According to r²SCAN+rVV10, Bi2La4PN2 [C2/m, monoclinic] has a ⟨q_Bader⟩(La) of 1.71 e, a ⟨q_Bader⟩(Bi) of -0.91 e, a ⟨q_Bader⟩(P) of -1.70 e and a ⟨q_Bader⟩(N) of -1.66 e.
At the r2SCAN meta-GGA level, Na3CeMn2Se6 [C2/m] shows a D(EF) of 0.34 per eV per atom.
According to r2SCAN meta-GGA, Y2TaRh4Ge3 [P-4m2] has a reflectance at 450 nm of 45 %, a reflectance at 550 nm of 45 %, a reflectance at 633 nm of 49 % and a reflectance at 650 nm of 49 %.
At the r²SCAN+rVV10 with HSE06 band edges level, Al_Mg in Mg2BaSb2 [P-3m1, trigonal] (growth conditions most conducive to defect formation) shows a midgap formation energy of 0.17 eV.
At the HSE06 hybrid DFT level, H_i in Zn2SiO4 [I-42d, tetragonal] shows an ε(+1/-1) − Ev of 4.16 eV and an Ec − ε(+1/-1) of 0.58 eV.
At the r2SCAN meta-GGA level, AgY3GeS7 [P63, hexagonal] shows an Ag 4d orbital occupancy per atom of 9.7, an occupied Ag 4d band center relative to the valence band maximum of -3.88 eV, an Y 4d orbital occupancy per atom of 1.7, a Ge 4s orbital occupancy per atom of 1.2, an occupied Ge 4s band center relative to the valence band maximum of -10.11 eV and a Ge 4p orbital occupancy per atom of 2.2.
According to r2SCAN meta-GGA, In3Sr [Cmcm, orthorhombic] has a formation energy from the elements of -0.45 eV/atom.
According to DFT (PBEsol), In3Au4Sb3 [P3m1, trigonal] has an average DOS within approximately ±0.4 eV of the Fermi level of 0.397 states/eV per atom.
At the r2SCAN meta-GGA level, Mg2MoNi9 [R3m] shows a spontaneous magnetization of 0.13 T and a Fermi-level spin polarization of -73 %.
At the r²SCAN+rVV10 level, USbTe [P4/nmm, tetragonal] shows a cell volume per atom of 28.8 Å^3/atom. Measurements on it find a volume of 28.15 Å³/atom (diffraction).
At the r2SCAN meta-GGA level, PtMo2Hf3 [P-3m1, trigonal] shows a NN Hf–Mo separation of 2.80 angstrom and a NN Hf–Pt separation of 2.84 angstrom.
According to HSE06 hybrid DFT, a CuSb6O16S2(001) slab [P-1, triclinic] (top layer O, then O and S, from the bulk band edges) has a surface electron affinity (EA) of 4.76 eV.
At the HSE06 hybrid DFT level, a CuSc3(001) slab [Pnma, orthorhombic] (9.0-Å-thick slab) shows a computed energy gap of 0.00 eV.
According to r²SCAN+U, PdCoMgO4 [Imma, orthorhombic] has an average phonon frequency of 375 1/cm, a TD derived from the average phonon frequency of 719 K, a largest phonon band gap of 0 1/cm, an E_ZPE of 69.7 meV per atom and a specific heat at constant volume at 298 K of 0.517 J/g·K.
At the HSE06 hybrid DFT level, Pa2O2Se2S [R-3m, rhombohedral] shows a computed energy gap of 1.23 eV.
According to r2SCAN meta-GGA, AuFeY2C [P4/mmm, tetragonal] has a density of states at the Fermi energy including spin-orbit interaction of 0.35 per eV per atom.
At the r²SCANh level, Zn24Se6S17 [Pm] shows a magnetic moment per atom of 0.00 μB/atom.
According to WC, RuTiHf2 [P4/mmm, tetragonal] has a computed energy gap of 0.00 eV.
At the r2SCAN meta-GGA level, ordered Mg0.25Zn0.75Ag [Pmm2, orthorhombic] shows an Ag 4d projected DOS at the Fermi level (states/eV per Ag atom) of 0.036 and a Zn 3d projected DOS at the Fermi level (states/eV per Zn atom) of 0.004.
At the r²SCAN+rVV10 level, TlHgCl3 [Pnma] shows a Cl a-axis RMS displacement at 298 K of 0.169 angstrom, an RMS atomic displacement (Cl, b axis, 298 K) of 0.167 angstrom and a r.m.s. amplitude of thermal vibration of Cl along the c-axis at T = 298 K of 0.149 angstrom.
According to r²SCAN+rVV10, Al2NiS4 [R-3m, rhombohedral] has a CBM effective mass of 2.40 m_e.
At the MS2 level, Cu3Au-type Pt3Cr shows a cell volume per atom of 14.3 Å^3/atom. Experiment gives it a volume of 14.52 Å³/atom (diffraction).
At the r2SCAN meta-GGA level, Ti6NSe2 [C2/m, monoclinic] shows a cell volume per atom of 14.6 Å^3/atom.
According to r2SCAN meta-GGA, Pd4La2SbAs3 [P-4m2, tetragonal] has a ρλ figure of merit along the worst transport axis of 31.3 ×10⁻¹⁶ Ω m².